Calculated properties

Experiment gives SrN2 (I4/mmm) a bulk modulus of 78 GPa (298 K, synchrotron powder XRD in a diamond-anvil cell). Within r2SCAN, tetragonal strontium diazenide (SrN2) in I4/mmm, no. 139 is found to have a V(300 K) of 15.74 Å3/atom, a density ρ at T = 300 K of 4.07 g cm⁻³, a bulk modulus without zero-point or thermal effects of 72 GPa, a bulk modulus at 0 K of 69 GPa, a bulk modulus at 300 K of 66 GPa and a heat capacity at constant pressure (T = 300 K) of 62.7 J/(mol K).
Within PBEsol+DMFT, orthorhombic NbMoW₆ in Pmmm, no. 47 (remark: doubtful: the k-mesh, or the interpolation on it, may be too coarse) is found to have an electronic specific-heat coefficient γ of 8.760 mJ/(mol K²).
Within PBEsol+DMFT, cubic MgTiAuAg in F-43m, no. 216 is found to have an electronic specific-heat coefficient γ of 7.016 mJ/(mol K²).
Sr2MgZn3Ge4 in P-4m2 was studied in r2SCAN, where its energy above hull (E_hull) equals 1 meV atom⁻¹, its E_coh equals 2.98 eV per atom, its electronic density of states at the Fermi level N(EF) equals 0.24 per eV per atom, its γ_bare equals 5.6 mJ/(mol K²) and its ρ equals 5.45 g cm⁻³.
Within r2SCAN, hexagonal Y₃Rh₂PtSn₃ in P-62m, no. 189 is found to have an energy above hull (E_hull) of 43 meV atom⁻¹, an E_coh of 5.30 eV per atom, an electronic density of states at the Fermi level N(EF) of 0.50 per eV per atom, a γ_bare of 10.62 mJ/(mol K²), a ρ of 8.90 g cm⁻³ and a formation energy with SOC of -0.998 eV per atom.
Within r2SCAN, hexagonal HfCoGa in P-62m, no. 189 is found to have a constant-volume heat capacity at 50 K of 19.8 J/(mol K), a constant-volume heat capacity at 100 K of 47.7 J/(mol K), a constant-volume heat capacity at 200 K of 66.0 J/(mol K), a constant-volume heat capacity at 298 K of 70.5 J/(mol K), a constant-volume heat capacity at 600 K of 73.8 J/(mol K) and a constant-volume heat capacity at 1000 K of 74.4 J/(mol K).
Within r2SCAN, tetragonal SrAuF₄ in I4/mcm, no. 140 is found to have a vibrational entropy at 50 K of 20.4 J/(mol K), a vibrational entropy at 100 K of 60.6 J/(mol K), a vibrational entropy at 200 K of 132.0 J/(mol K), a vibrational entropy at 298 K of 183.0 J/(mol K), a vibrational entropy at 600 K of 282.0 J/(mol K) and a vibrational entropy at 1000 K of 357.0 J/(mol K).
Y2Ni2Se in R-3m was studied in PBEsol+DMFT, where its electronic specific-heat coefficient γ equals 12.765 mJ/(mol K²).
hexagonal Ca₃Mg₂Au₃ in P6₃/mcm, no. 193 was studied in r2SCAN, where its energy above hull (E_hull) equals 43 meV atom⁻¹, its E_coh equals 3.18 eV per atom, its electronic density of states at the Fermi level N(EF) equals 0.56 per eV per atom, its γ_bare equals 10.48 mJ/(mol K²), its ρ equals 6.59 g cm⁻³ and its formation energy with SOC equals -0.699 eV per atom.
monoclinic Li₃PaNp₂Te₆ in C2/m, no. 12 was studied in r2SCAN+rVV10, where its E_coh equals 4.24 eV per atom, its electronic density of states at the Fermi level N(EF) equals 0.46 per eV per atom, its γ_bare equals 13.0 mJ/(mol K²), its ρ equals 7.00 g cm⁻³ and its formation energy with SOC equals -1.129 eV per atom.
Within r2SCAN, orthorhombic Sc₃PdSe in Cmcm, no. 63 is found to have an energy above hull (E_hull) of 84 meV atom⁻¹, an E_coh of 4.79 eV per atom, an electronic density of states at the Fermi level N(EF) of 0.59 per eV per atom, a γ_bare of 6.95 mJ/(mol K²) and a ρ of 5.00 g cm⁻³.
hexagonal HfZrP₂ in P6₃mc, no. 186 was studied in r2SCAN, where its energy above hull (E_hull) equals 0.0 meV atom⁻¹, its E_coh equals 6.21 eV per atom, its electronic density of states at the Fermi level N(EF) equals 0.29 per eV per atom, its γ_bare equals 2.72 mJ/(mol K²), its ρ equals 7.51 g cm⁻³ and its formation energy with SOC equals -1.500 eV per atom.